When Sn4TeS7 (P3m1) (+1.5% biaxial strain in the (0001) plane) is calculated with MACE-MPA-0+D3(BJ) (machine-learned potential), the cell volume per atom is 24.0 Å³/atom.
We ran r²SCAN on BaAu4Al8Si (P4mm) and found that its cell volume per atom is 19.3 Å³/atom.
In the lab, Co2FeIn (Fm-3m) shows a volume of 11.67 Å³/atom (diffraction). When L21 Co₂FeIn is calculated with r²SCAN, the cell volume per atom is 13.1 Å³/atom.
Experimentally, Lu2FeB6 (Pbam) has a volume of 9.86 Å³/atom (diffraction). We ran r²SCAN on Lu2FeB6 (Pbam) and found that its cell volume per atom is 9.7 Å³/atom.
We ran PBEsol on Ag2TeI4 (I4/m) and found that its cell volume per atom is 34.6 Å³/atom.
When Cu₇Se₄ (Pnma, orthorhombic) is calculated with r2SCANh, the cell volume per atom is 17.3 Å³/atom.
When Mn5Ni6Al (Immm) is calculated with PBEsol, the cell volume per atom is 11.7 Å³/atom.
When Pb₄La₄Ti₇O₂₄ (I4/mmm, tetragonal) is calculated with r2SCANh, the cell volume per atom is 12.5 Å³/atom.
We ran r2SCAN+rVV10 on In2SnTe (I-42d) and found that its cell volume per atom is 36.0 Å³/atom.
When Mg3RhCu2 (P-3m1) is calculated with r²SCAN, the cell volume per atom is 15.0 Å³/atom.
We ran r²SCAN on La₆Rh₃Au (P2₁/m, monoclinic) and found that its cell volume per atom is 29.7 Å³/atom.
When La₂BeO₄ (Pnma, orthorhombic) is calculated with HSE06, the cell volume per atom is 14.9 Å³/atom.
We ran r²SCAN on Ba₂Be₂Al₂O₇ (P312, trigonal) and found that its cell volume per atom is 14.5 Å³/atom.
We ran r²SCAN on Co₃Ni₄Pt (P4/mmm, tetragonal) and found that its cell volume per atom is 11.4 Å³/atom.
When Sr₂NbO₄ (I4/mmm, tetragonal) is calculated with r²SCAN, the cell volume per atom is 14.6 Å³/atom.
We ran r²SCAN on CaCdSn (P-62m) and found that its cell volume per atom is 26.5 Å³/atom.
Experiment gives CuWO4 (P-1) a volume of 11.10 Å³/atom (diffraction). When triclinic copper tungstate is calculated with vdW-DF-cx, the cell volume per atom is 11.1 Å³/atom.
When NiAu₃ (I4/mmm, tetragonal) is calculated with OFR2, the cell volume per atom is 15.5 Å³/atom.
When CsRbKH₃ (P2₁/m, monoclinic) is calculated with r2SCAN+rVV10, the cell volume per atom is 26.6 Å³/atom.
When MgNb₄VO₁₂ (P1, triclinic) is calculated with r2SCAN+U, the cell volume per atom is 12.2 Å³/atom.
When Ga₂SnO₃ (P3̄m1, trigonal) is calculated with r2SCAN+rVV10, the cell volume per atom is 16.2 Å³/atom.
When Pd₄Zn₃In₂ (C2/m, monoclinic) is calculated with r²SCAN, the cell volume per atom is 15.6 Å³/atom.
We ran r²SCAN on Mg4AgSn (C2/c) and found that its cell volume per atom is 22.1 Å³/atom.
We ran PBEsol on Sb₄Te₄SeS₃ (P1, triclinic) and found that its cell volume per atom is 28.3 Å³/atom.
We ran r²SCAN on Sc₂Zn₃ (Cmcm, orthorhombic) and found that its cell volume per atom is 17.9 Å³/atom.
We ran r²SCAN on Ti₅IrGa₂ (I4/mmm, tetragonal) and found that its cell volume per atom is 15.5 Å³/atom.
When Ta6MnGa2 (P-62m) is calculated with r²SCAN, the cell volume per atom is 16.5 Å³/atom.
We ran HSE06 on K₂Hf₃O₆(O₂) (P2₁/m, monoclinic) and found that its cell volume per atom is 14.9 Å³/atom.
In the lab, TlAsS2 (P21/c) shows a volume of 25.61 Å³/atom (diffraction). When TlAsS2 (P21/c) is calculated with RPBE (remark: it relaxed far from the starting structure), the cell volume per atom is 37.6 Å³/atom.
When La₃IrGe₃ (C2/m, monoclinic) is calculated with r²SCAN, the cell volume per atom is 24.8 Å³/atom.
When Ta5C3 (R-3m) is calculated with r²SCAN, the cell volume per atom is 13.2 Å³/atom.
We ran r2SCAN+rVV10 on RbTe₆ (C2/c, monoclinic) and found that its cell volume per atom is 35.8 Å³/atom.